Simulation summary

* Ca2Rh4GaGe3 (P-4m2): r2SCAN bulk modulus K 127 GPa
* Sc4PdPt5 (C2/m): r2SCAN bulk modulus K 146 GPa
* Ta7Al6 (R-3m): r2SCAN bulk modulus K 177 GPa
* β-FeB (Pnma): r2SCAN bulk modulus K 238 GPa; vs expt.: bulk modulus = 248 GPa (powder, X-ray diffraction in a diamond anvil cell to 24 GPa)
* Ag3SiTe4 (I-42m): r2SCAN+rVV10 bulk modulus K 50 GPa
* Au2AgIn2Sn (P-4m2): PET-OMAD-S (machine-learned potential) bulk modulus K 74 GPa
* CrB-type manganese monoboride: PBEsol bulk modulus K 277 GPa
* spinel zinc gallate (Fd-3m): r2SCAN bulk modulus K 198 GPa; vs expt.: bulk modulus = 233 GPa (spinel)
* Ag2CdSiS2Se2 (Fmm2): PET-OMat-S (machine-learned potential) bulk modulus K 51 GPa
* RaCa2Y6O12 (P-6): r2SCAN bulk modulus K 128 GPa
* spinel Lu2MnS4: r2SCAN bulk modulus K 71 GPa
* ScMg4 (I4/mmm): r2SCAN bulk modulus K 43 GPa
* Cu9Ga2Ge (P4/mmm): r2SCAN bulk modulus K 147 GPa
* MnFe3(PO4)4 (Pc): r2SCAN+U bulk modulus K 58 GPa
* o-MAX ScMo2AlC2: r2SCAN bulk modulus K 206 GPa
* YPd2Al5 (Immm): r2SCAN bulk modulus K 109 GPa